Measured properties

As measured, Tc (P63/mmc, for ⁹⁹Tc, at 293 K, by nuclear magnetic resonance, on a polycrystal, for Tc) is found to have a quadrupole coupling of 5.7 MHz.